Within rVV10, monoclinic SrGe2Br5Cl in No. 8 is found to have an energy of formation of -1.40 eV/atom. BaCuBiTe3 in P21/m was studied in DFT-r2SCAN, where its energy of formation equals -0.81 eV/atom. Within DFT-r2SCAN, CsCl-type AlIr is found to have an energy of formation of -1.04 eV/atom. In experiments on AlIr (Pm-3m), the formation enthalpy is -185 kJ/mol (by direct synthesis calorimetry). tetragonal In2Cd2AuRh in No. 99 (m/n superlattice, m = 3, n = 3) was studied in DFT-HSE06, where its energy of formation equals -0.25 eV/atom. Within r²SCAN+rVV10, triclinic SrH4P2O8 in No. 1 is found to have an energy of formation of -2.13 eV/atom. Experimentally, SrH4P2O8 (phase not stated) has a formation enthalpy of -749.2 kcal/mol (298 K). cubic SnCuLi2 in No. 216 was studied in DFT-r2SCAN, where its energy of formation equals -0.33 eV/atom. Within DFT-r2SCAN, trigonal Be2MnPuH8 in No. 162 is found to have an energy of formation of -0.23 eV/atom. Within DFT-r2SCAN, hexagonal Sn6Ag3Sr2 in No. 189 is found to have an energy of formation of -0.24 eV/atom.